Computed values

compound; symmetry; system; method; remark; result; lab value
Ag2CdZn3Ga2S8(001) surface; #1; S termination above CdZn and, on the other side, AgGaS2 termination above S; DFT (r2SCAN); -; "averaged surface energy E_surf 0.44 J/m^2; mean direction-averaged surface stress (tensile positive) 0.3 N/m"; -
PtCu6Ga2; #15; -; DFT (r2SCAN); -; E_f -0.14 eV per atom; -
Sn2GeAsP2; Fmm2; -; DFT (r2SCAN); -; "unscreened free-electron (Drude) plasma energy 6.89 eV; minimum unscreened plasma energy over polarizations 2.50 eV; lowest-energy plasmon 16.75 eV; total solar absorptance of an opaque surface 39 %; luminous transmittance of a 10 nm thick film 19 %; width of the hyperbolic region 0.69 eV"; -
La3ZnSn; #12; -; DFT (r2SCAN); -; "width of the hyperbolic region 0.00 eV; interband ε2 averaged over 800–2500 nm 35"; -
NiTi3V2(PO4)6; #146; -; r2SCAN+U; -; "Vzz(Ni) 0.54 ×10²¹ V/m²; EFG asymmetry parameter η at the Ni site 0.00; magnitude of the Ni quadrupole coupling constant 2.12 MHz; highest Ni NQR frequency 1.06 MHz"; -
Au4Si; I-42m; -; DFT (r2SCAN); -; "cell length a 5.705 Å; c 5.537 Å; density 15.04 g/cm^3; mean NN distance 2.493 Å"; -
Ti6NbMo2; #164; -; DFT (r2SCAN); -; "Nb local moment -0.33 μB; Mo local moment -0.14 μB"; -
Fr2LuAgBr6; #225; +1.5% uniaxial strain along [110], other dimensions held; r2SCAN+D3(BJ)-ATM; -; "lowest zone-centre optic mode frequency (negative when imaginary) 22.35 cm-1; mean clamped-ion dielectric constant 3.442; long-wavelength refractive index n∞ averaged over polarisation directions 1.855"; -
Mg3WO6; #148; vacant oxygen site (Va_O), site 18f at 0.02 0.2 0.4; hybrid DFT (HSE06); further charges may be stable; "transition level ε(1+/2+) measured from the VBM 3.81 eV; transition level ε(1+/2+) measured down from the CBM 1.00 eV; transition level ε(0/1+) measured from the VBM 4.21 eV; transition level ε(0/1+) measured down from the CBM 0.60 eV"; -
InSe3; #1; sulfur dopant on a selenium site (S_Se), site 1a at 0.56 0.9 0.86, in the growth that favours it most; r2SCAN+rVV10 with HSE06 band edges; further charges may be stable; "formation energy at the VBM for charge state +1 0.06 eV; formation energy at the VBM for charge state 0 0.13 eV"; -
hexagonal Co(10-10) on top of tetragonal LaOF(001), lattice match 3; -; -; r2SCAN+rVV10; this method failed a lab check: work of separation; interfacial work of separation 1.11 J/m^2; -
BaFeB; P4/nmm; -; r2SCAN+rVV10; -; "net magnetic moment of the monolayer 1.88 μB per formula unit; vertical distance between the top and bottom atoms of a layer 5.40 Å; relaxation strain of the exfoliated layer -0.5 %; layer-to-layer distance in the crystal 9.58 Å; shortest interatomic distance between layers 4.90 Å"; -
CBrN; #59; on the lattice of CClN; rVV10; -; "mean NN distance 1.378 Å; mean distance between the Br site and its first-shell neighbors 1.800 Å"; -
CeCoIn5; P4/mmm; -; revTPSS; -; bulk elastic modulus 80 GPa; bulk modulus 72.8 GPa
barium selenide (BaSe); #194; -; hybrid DFT (HSE06); -; atomic volume 36.0 Å^3/atom; BaSe (Fm-3m): volume 35.94 Å³/atom (diffraction)
Fm-3m ScN(100) on P42/mnm SnO2(100); -; -; r2SCAN+rVV10; -; "interfacial work of separation 1.55 J/m^2; shortest interfacial contact distance 2.04 Å; interfacial dipole -2.48 eV"; -
C18H15CrNO3; #2; vacant carbon site (Va_C), site 2i at 0.01 0.17 0.91, in equilibrium with the phases into which the crystal would decompose; r2SCAN+rVV10 with HSE06 band edges; -; E_form (EF at midgap) 0.82 eV; -
Ta2Pb2CS2; #166; -; r2SCAN, from the Fermi surface; -; directionally averaged Drude plasma energy 4.81 eV; -
BiSbTe2S; #160; holes; r2SCAN with spin–orbit coupling; The undoped crystal's own electrons and holes change the coefficient by 10 μV/K or more up to 10¹⁸ per cm³ at 300 K, up to 10¹⁹ at 600 K and up to 10²⁰ at 900 K, and the second set's often at heavier doping and lower temperature too. Those values hang on the gap, and on giving electrons and holes the same relaxation time. r2SCAN usually makes a gap too narrow. HSE06 gives these bands a gap of 0.05 eV; "S (900 K, doping 1e+19 cm⁻³) 86 μV K⁻¹; S (900 K, doping 1e+20 cm⁻³) 258 μV K⁻¹; S (900 K, doping 1e+21 cm⁻³) 132 μV K⁻¹"; -
TiNiGe; #189; at 5 GPa; DFT (r2SCAN); -; relative change in volume ΔV/V0 -2.719 %; -
CsICl6; #148; -1.5% biaxial strain in the (0001) plane; PBEsol+D3(BJ); -; atomic volume 26.6 Å^3/atom; -
MnGa3; P42/mnm; (100) surface; DFT (r2SCAN); -; work function Φ 4.17 eV; -
Bi3(TeO6)(BO3); #173; -; PBE0; -; calculated electronic band gap 4.82 eV; -
SrIr2O6; #162; +1.5% uniaxial strain along [0001]; DFT (r2SCAN); -; magnetic moment per atom 0.24 μB/atom; -